Computed values

formula, space group, system, functional, volume [Å³ per atom], measured
RuPtP, F-43m, -, PBEsol, 14, -
CaSr4Se3S2, Cm, -, PBEsol, 28, -
Bi2ZnSnO6, P21/c, -, r2SCAN, 13, -
Hg4 Mg1 Se5, "I-4m2, no. 119", -, PBEsol, 28, -
Hf4Ga3Al, Pmm2, -, r2SCAN, 19, -
Ag2 Be1 Cl4, "I-42m, no. 121", -, r2SCAN+rVV10, 21, -
Hg1 I3 Li1, "Cmc2₁, no. 36", -, r2SCAN+rVV10, 35, -
Rb2PdAsP, P21/m, -, PET-MAD-S 1.6 (machine-learned potential), 30, -
Cs2 O5 Rb2 Sb2, "Cm, no. 8", -, r2SCAN+rVV10, 25, -
Fe1 Ge1 Sr1, "P4/nmm, no. 129", -, r2SCAN, 23, -
C13H14BrCuN3O6, P-1, -, r2SCAN+rVV10, 10, -
Ag1 La2 Rh2, "P2/m, no. 10", -, PBEsol, 23, -
nitrogen(III) fluoride (NF₃), "P6₃, no. 173", -, r2SCAN+rVV10, 14, -
As1 Bi1 Sc2, "P4/mmm, no. 123", -, LDA, 22, -
Zr3PtS6Se2, P3m1, -1.5% biaxial strain in the (0001) plane, rev-vdW-DF2, 22, -
CuCdAlSe3, Cm, -, SG4, 23, -
Mg5 Se2 Te3, "I-4m2, no. 119", -1.6% uniaxial strain along [001], TM, 30, -
Al1 Cr6 Ge1, "Pm-3, no. 200", -, r2SCAN, 13, -
Fe1 Ge2 O4, "Imma, no. 74", -, r2SCAN+U, 12, -
β-vanadia, -, -1% biaxial strain in the (001) plane, rev-vdW-DF2, 11, unstrained V2O5 (Pmmn): volume = 12.65 Å³/atom (diffraction)
Ge1 Si5 Sn4, "R3m, no. 160", -, LAK, 27, -
Y8Ge3PTe4, R-3m, -, r2SCAN+rVV10, 27, -
Co1 Sc2 Zr1, "Pnma, no. 62", -, r2SCAN, 20, -
Ba1 Bi1 Nb1 O6, "P312, no. 149", -, MS-PBEl, 17, -